* Gd2FeSbO7 in Imma: DFT-HSE06 calculated band gap 3.4 eV; vs experiment: Gd2FeSbO7 (cubic pyrochlore, Fd-3m): band gap = 2.15 eV (powder, UV-visible absorption)